DFT results

monoclinic LiDyTe$_2$ (space group P2/m, monoclinic); the Hubbard-I limit (on PBEsol, with multiplets scaled to measurement); Hubbard-I f-ion valence 3; VB → f electron transfer energy in the Hubbard-I limit 2.7 eV
rock-salt ScSb (space group Fm-3m); DFT-r2SCAN; crystal density 5.43 g/cm3; N(E$_F$) 0.14 per eV per atom